First-principles data

Mn2Co4Au2N in I4/mmm by SevenNet-l3i5 (machine-learned potential) → G_VRH 31.99 GPa, VRH-averaged elastic modulus E 89.07 GPa, elastic tensor component C11 205.3 GPa, elastic tensor component C12 87.78 GPa, elastic tensor component C13 121.2 GPa, elastic tensor component C33 170.3 GPa
Rb2ZrCl6 in I4/m by MACE-MPA-0+D3(BJ) (machine-learned potential) → G_VRH 5.69 GPa, VRH-averaged elastic modulus E 15.16 GPa, elastic tensor component C11 23.56 GPa, elastic tensor component C12 6.75 GPa, elastic tensor component C13 13.46 GPa, elastic tensor component C33 22.65 GPa
TiFe4S4 in I4/m by PET-OMat-S (machine-learned potential) → G_VRH 28.93 GPa, VRH-averaged elastic modulus E 77.15 GPa, elastic tensor component C11 112.5 GPa, elastic tensor component C12 73.86 GPa, elastic tensor component C13 56.41 GPa, elastic tensor component C33 100.5 GPa
Li in Fm-3m by MACE-MPA-0 (machine-learned potential) → G_VRH 3.91 GPa, VRH-averaged elastic modulus E 10.65 GPa, structural energy difference ΔE relative to the bcc phase 5.62 meV per atom, ν (Hill average) 0.362; vs experiment: Li (bcc, Im-3m): Young's modulus = 11.47 GPa (83 K), Poisson's ratio = 0.359; Li (phase not stated): shear modulus = 4.24 GPa (83 K)
ordered Mg0.5Zn0.5Se in Pna2_1 by PET-OMat-S+D3(BJ) (machine-learned potential) → G_VRH 19.80 GPa, VRH-averaged elastic modulus E 53.12 GPa, highest zone-center phonon frequency of the computed cell 303.8 cm^-1, ν (Hill average) 0.341, polycrystalline longitudinal elastic wave velocity v_l 4.407 km/s, shear sound speed (polycrystalline) 2.162 km/s
Ga4BAs5 in R3m by GGA-PBEsol → G_VRH 46.44 GPa, VRH-averaged elastic modulus E 115.9 GPa, elastic tensor component C11 138.4 GPa, elastic tensor component C12 47.34 GPa, elastic tensor component C13 37.14 GPa, elastic tensor component C33 169.8 GPa
CaReBr5Cl in P1 by rVV10 (remark: not the ground state) → G_VRH 6.82 GPa, VRH-averaged elastic modulus E 17.80 GPa, largest single-site spin moment (m_max) 1.996 μ_B, ν (Hill average) 0.305
ZrTi2N3 in P4/nmm by PET-OMat-S (machine-learned potential) → G_VRH 141.2 GPa, VRH-averaged elastic modulus E 355.1 GPa, elastic tensor component C11 436.9 GPa, elastic tensor component C12 188.8 GPa, elastic tensor component C13 119.9 GPa, elastic tensor component C33 465.8 GPa
Cu3Ta13 in Amm2 by EAM (force field) → G_VRH 53.72 GPa, VRH-averaged elastic modulus E 143.7 GPa, ν (Hill average) 0.338, polycrystalline longitudinal elastic wave velocity v_l 3.755 km/s, shear sound speed (polycrystalline) 1.858 km/s, Θ_D (elastic) 241.7 K
MoFe7 in P-6m2 by PET-OMat-S (machine-learned potential) → G_VRH 93.26 GPa, VRH-averaged elastic modulus E 227.8 GPa, elastic tensor component C11 292.5 GPa, elastic tensor component C12 119.6 GPa, elastic tensor component C13 38.25 GPa, elastic tensor component C33 263.2 GPa
Fe3CoNi8 in Cmmm by PET-OMat-S (machine-learned potential) → G_VRH 95.63 GPa, VRH-averaged elastic modulus E 241.7 GPa, ν (Hill average) 0.264, polycrystalline longitudinal elastic wave velocity v_l 5.833 km/s, shear sound speed (polycrystalline) 3.305 km/s, Θ_D (elastic) 492.0 K
WAlSe4 in C2/m by PET-MAD-S 1.6 (machine-learned potential) → G_VRH 38.39 GPa, VRH-averaged elastic modulus E 94.80 GPa, ν (Hill average) 0.235, polycrystalline longitudinal elastic wave velocity v_l 4.065 km/s, shear sound speed (polycrystalline) 2.393 km/s, Θ_D (elastic) 282.9 K
Co2In3 in P-3m1 by PET-OMat-S (machine-learned potential) → G_VRH 47.17 GPa, VRH-averaged elastic modulus E 121.8 GPa, elastic tensor component C11 153.4 GPa, elastic tensor component C12 74.48 GPa, elastic tensor component C13 55.92 GPa, elastic tensor component C33 194.4 GPa
YCuO3 in Pbcm by MACE-MPA-0 (machine-learned potential) → G_VRH 54.20 GPa, VRH-averaged elastic modulus E 143.4 GPa, ν (Hill average) 0.323, polycrystalline longitudinal elastic wave velocity v_l 6.284 km/s, shear sound speed (polycrystalline) 3.211 km/s, Θ_D (elastic) 459.5 K
Ga2InAsSb2 in Imm2 by PET-MAD-S 1.6 (machine-learned potential) → G_VRH 28.41 GPa, VRH-averaged elastic modulus E 71.76 GPa, ν (Hill average) 0.263, estimated Vickers hardness (empirical correlation) 4.290 GPa, polycrystalline longitudinal elastic wave velocity v_l 4.001 km/s, shear sound speed (polycrystalline) 2.269 km/s
Ti3NbMo2Al4 in P1 by PET-OMAD-S (machine-learned potential) → G_VRH 63.58 GPa, VRH-averaged elastic modulus E 164.9 GPa, highest zone-center phonon frequency of the computed cell 366.3 cm^-1, enthalpy of mixing ΔH_mix from the C2/m end members Ti2MoAl2 and Nb2MoAl2 -2.234 meV per atom, ν (Hill average) 0.297, polycrystalline longitudinal elastic wave velocity v_l 6.229 km/s
SrCuPF in P4/nmm by PET-MAD-S 1.6 (machine-learned potential) → G_VRH 33.74 GPa, VRH-averaged elastic modulus E 87.97 GPa, elastic tensor component C11 126.0 GPa, elastic tensor component C12 44.03 GPa, elastic tensor component C13 59.76 GPa, elastic tensor component C33 94.66 GPa
MnPtCo3Ni3 in Amm2 by PET-OMat-S (machine-learned potential) → G_VRH 81.79 GPa, VRH-averaged elastic modulus E 211.4 GPa, ν (Hill average) 0.292, polycrystalline longitudinal elastic wave velocity v_l 5.120 km/s, shear sound speed (polycrystalline) 2.774 km/s, Θ_D (elastic) 405.1 K
CaMg2MnSe4 in Fmmm by MACE-MPA-0 (machine-learned potential) → G_VRH 34.06 GPa, VRH-averaged elastic modulus E 85.62 GPa, ν (Hill average) 0.257, polycrystalline longitudinal elastic wave velocity v_l 4.921 km/s, shear sound speed (polycrystalline) 2.815 km/s, Θ_D (elastic) 331.4 K
Ba3GeO in Pm-3m by r²SCAN → G_VRH 27.21 GPa, VRH-averaged elastic modulus E 67.25 GPa, elastic tensor component C11 83.28 GPa, elastic tensor component C12 22.02 GPa, elastic tensor component C44 25.14 GPa, ν (Hill average) 0.236
Rb2MnCl5Br in I4mm by GGA-PBEsol → G_VRH 7.48 GPa, VRH-averaged elastic modulus E 18.94 GPa, elastic tensor component C11 24.62 GPa, elastic tensor component C12 6.35 GPa, elastic tensor component C13 9.85 GPa, elastic tensor component C33 20.00 GPa
GaSb, at 2 GPa by GGA-PBEsol → G_VRH 32.68 GPa, VRH-averaged elastic modulus E 83.27 GPa, elastic tensor component C11 91.34 GPa, elastic tensor component C12 46.36 GPa, elastic tensor component C44 41.99 GPa; vs experiment: GaSb (F-43m) at ambient pressure: shear modulus = 34.2 GPa (isotropic average of measured elastic constants), Young's modulus = 85 GPa (polycrystal, 298 K), C44 = 43 GPa; GaSb (zinc blende, F-43m) at ambient pressure: C11 = 90.89 GPa; GaSb (zincblende, F-43m) at ambient pressure: C12 = 40.2 GPa (300 K)
Al2CoRh3Ni2 in Fmmm by r²SCAN (remark: doubtful) → G_VRH 103.2 GPa, VRH-averaged elastic modulus E 265.9 GPa, highest zone-center phonon frequency of the computed cell 367.3 cm^-1, ν (Hill average) 0.288, polycrystalline longitudinal elastic wave velocity v_l 6.224 km/s, shear sound speed (polycrystalline) 3.396 km/s
TaNi4Zn in F-43m by MACE-MPA-0 (machine-learned potential) → G_VRH 90.17 GPa, VRH-averaged elastic modulus E 236.1 GPa, elastic tensor component C11 298.1 GPa, elastic tensor component C12 160.6 GPa, elastic tensor component C44 108.1 GPa, highest zone-center phonon frequency of the computed cell 374.9 cm^-1